According to DFT-r2SCAN, RuBa$_3$NaO$_6$ (R$\bar{3}$c, rhombohedral) has a largest site-resolved magnetic moment of 1.59 μ_B, a magnetisation μ$_{0M}$ of 0.00 T and a lowest energy among non-FM spin configurations, referenced to FM of -15 meV per magnetic atom.

According to r2SCAN+rVV10, NiAs-type titanium monoantimonide (remark: the magnetic order is undecided) has a largest site-resolved magnetic moment of 0.30 μ_B, a magnetisation μ$_{0M}$ of 0.00 T, an abs(P(E$_F$)) of 0.00 % and a lowest energy among non-FM spin configurations, referenced to FM of -2 meV per magnetic atom.

According to r2SCAN+U, Cu3NiO6 (C2/m) has a largest site-resolved magnetic moment of 1.03 μ_B, a magnetisation μ$_{0M}$ of 0.33 T and a lowest energy among non-FM spin configurations, referenced to FM of -81 meV per magnetic atom.

At the r2SCAN+rVV10 level, K2La3Co8Ge8 (I4/mmm) shows a largest site-resolved magnetic moment of 1.29 μ_B, a magnetisation μ$_{0M}$ of 0.00 T, an abs(P(E$_F$)) of 0.00 % and a lowest energy among non-FM spin configurations, referenced to FM of -34 meV per magnetic atom.

According to r2SCAN+U, PdCoSr$_2$O$_4$ (I4/mmm, tetragonal) has a largest site-resolved magnetic moment of 2.43 μ_B, a magnetisation μ$_{0M}$ of 0.00 T and a lowest energy among non-FM spin configurations, referenced to FM of -33 meV per magnetic atom.

According to r2SCAN+rVV10, Mn5Ge3 (P63/mcm) has a largest site-resolved magnetic moment of 3.42 μ_B, a magnetisation μ$_{0M}$ of 1.60 T, an abs(P(E$_F$)) of 10 % and a lowest energy among non-FM spin configurations, referenced to FM of 18 meV per magnetic atom. When it is measured, the ordered moment is 2.82 μB (hexagonal D8_8 (Mn5Si3 type), single crystal, for Mn, 2 K, isothermal dc magnetization) and the saturation magnetisation is 1.24 T.

At the r2SCAN+rVV10 level, NiFeNbAs (Cmcm, orthorhombic) (remark: the magnetic order is undecided) shows a largest site-resolved magnetic moment of 2.85 μ_B, a magnetisation μ$_{0M}$ of 0.00 T, an abs(P(E$_F$)) of 0.00 % and a lowest energy among non-FM spin configurations, referenced to FM of -2 meV per magnetic atom.

According to DFT-r2SCAN, Fe$_2$Ba$_4$Se$_4$I$_5$ (I4/m, tetragonal) has a largest site-resolved magnetic moment of 3.30 μ_B, a magnetisation μ$_{0M}$ of 0.00 T and a lowest energy among non-FM spin configurations, referenced to FM of -262 meV per magnetic atom.

According to DFT-r2SCAN, PrMnNi4 (Cmmm) (remark: 4f moments left out) has a largest site-resolved magnetic moment of 3.61 μ_B, a magnetisation μ$_{0M}$ of 0.65 T, an abs(P(E$_F$)) of 45 % and a lowest energy among non-FM spin configurations, referenced to FM of 41 meV per magnetic atom.

At the DFT-HSE06 level, monoclinic sodium nickelate shows a largest site-resolved magnetic moment of 0.88 μ_B, a magnetisation μ$_{0M}$ of 0.00 T and a lowest energy among non-FM spin configurations, referenced to FM of -1 meV per magnetic atom. Experimentally, it has an ordered moment of 1 μB (monoclinic Jahn-Teller distorted layered structure, powder, for Ni, neutron diffraction).

According to r2SCAN+U, Cu(IO3)2 (P21) has a largest site-resolved magnetic moment of 0.74 μ_B, a magnetisation μ$_{0M}$ of 0.00 T and a lowest energy among non-FM spin configurations, referenced to FM of -1 meV per magnetic atom.

According to DFT-r2SCAN, MnTaSi$_2$ (P2$_1$, monoclinic) (remark: the magnetic order is undecided) has a largest site-resolved magnetic moment of 2.95 μ_B, a magnetisation μ$_{0M}$ of 0.00 T, an abs(P(E$_F$)) of 0.00 % and a lowest energy among non-FM spin configurations, referenced to FM of -1 meV per magnetic atom.

According to r2SCAN+U+rVV10, CaNi4O8 (P63/mmc) has a largest site-resolved magnetic moment of 1.68 μ_B, a magnetisation μ$_{0M}$ of 0.00 T and a lowest energy among non-FM spin configurations, referenced to FM of -2 meV per magnetic atom.

According to DFT-r2SCAN, CrMn$_3$Co$_4$S$_8$ (P$\bar{4}$, tetragonal) has a largest site-resolved magnetic moment of 4.07 μ_B, a magnetisation μ$_{0M}$ of 0.27 T and a lowest energy among non-FM spin configurations, referenced to FM of -250 meV per magnetic atom.

At the r2SCAN+rVV10 level, Cr$_2$Si (P4$_2$/mmc, tetragonal) shows a largest site-resolved magnetic moment of 1.32 μ_B, a magnetisation μ$_{0M}$ of 0.00 T, an abs(P(E$_F$)) of 0.00 % and a lowest energy among non-FM spin configurations, referenced to FM of -16.1 meV per magnetic atom.

According to DFT-r2SCAN, Ti$_8$Ba$_4$As$_8$O$_3$ (P4/mmm, tetragonal) has a largest site-resolved magnetic moment of 0.39 μ_B, a magnetisation μ$_{0M}$ of 0.00 T, an abs(P(E$_F$)) of 0.00 % and a lowest energy among non-FM spin configurations, referenced to FM of -4 meV per magnetic atom.

According to r2SCAN+U, Cu$_5$O$_{10}$As$_2$ (P$\bar{1}$, triclinic) has a largest site-resolved magnetic moment of 0.72 μ_B, a magnetisation μ$_{0M}$ of 0.00 T and a lowest energy among non-FM spin configurations, referenced to FM of -19 meV per magnetic atom.

According to DFT-r2SCAN, Sc6Ni2Pd5Al16 (I4/mmm) (remark: the magnetic order is undecided) has a largest site-resolved magnetic moment of 0.25 μ_B, a magnetisation μ$_{0M}$ of 0.07 T, an abs(P(E$_F$)) of 12 % and a lowest energy among non-FM spin configurations, referenced to FM of 0.0 meV per magnetic atom.

According to DFT-HSE06, AlV2O4 (I-4m2) has a largest site-resolved magnetic moment of 1.80 μ_B, a magnetisation μ$_{0M}$ of 0.00 T and a lowest energy among non-FM spin configurations, referenced to FM of -216 meV per magnetic atom.

At the DFT-r2SCAN level, Al$_3$CoMn$_2$ (P4/mmm, tetragonal) shows a largest site-resolved magnetic moment of 3.12 μ_B, a magnetisation μ$_{0M}$ of 0.00 T, an abs(P(E$_F$)) of 0.00 % and a lowest energy among non-FM spin configurations, referenced to FM of -16 meV per magnetic atom.

According to DFT-r2SCAN, AlFe$_7$ (Im$\bar{3}$m, cubic) has a largest site-resolved magnetic moment of 2.75 μ_B, a magnetisation μ$_{0M}$ of 2.19 T, an abs(P(E$_F$)) of 18 % and a lowest energy among non-FM spin configurations, referenced to FM of 156 meV per magnetic atom.

According to DFT-r2SCAN, TlFe(BO3)2 (R-3) has a largest site-resolved magnetic moment of 3.98 μ_B, a magnetisation μ$_{0M}$ of 0.00 T and a lowest energy among non-FM spin configurations, referenced to FM of -23 meV per magnetic atom.

At the DFT-PBEsol level, rhodium(IV) oxide (RhO$_2$) (I4/m, tetragonal) (remark: the magnetic order is undecided) shows a largest site-resolved magnetic moment of 0.20 μ_B, a magnetisation μ$_{0M}$ of 0.00 T, an abs(P(E$_F$)) of 0.00 % and a lowest energy among non-FM spin configurations, referenced to FM of -4 meV per magnetic atom.

At the DFT-r2SCAN level, Y2PtSi2 (C2/m) shows a largest site-resolved magnetic moment of 0.15 μ_B, a magnetisation μ$_{0M}$ of 0.06 T and an abs(P(E$_F$)) of 49 %.